Measured properties

When Cs5Mo8PH6O32 (Cmcm, 208 atoms per cell, 293 K, diffraction) is measured, the unit cell volume is 3272 Å³, or 15.73 Å³ per atom.